DFT results

In experiments on Rb2PbCl6 (Fm-3m), the formation enthalpy is -1293 kJ/mol (single crystal, 298 K). GGA-PBE gives Rb2PbCl6 (Fm-3m, cubic) (remark: doubtful: it includes the strain energy of another functional's geometry) a formation energy of -1.3 eV/atom.
r²SCAN predicts that RbNbF6 (Fm-3m) has a formation energy of -3.4 eV/atom.
r2SCAN+U gives NiVO3 (P-1) a formation energy of -1.9 eV/atom.
As measured, Mo2N (I41/amd) has a formation enthalpy of -81.89 kJ/mol, or -0.2829 eV/atom (powder, 298 K, combustion calorimetry). GGA-PBE predicts that tetragonal Mo2N (no spin) has a formation energy of -0.3 eV/atom.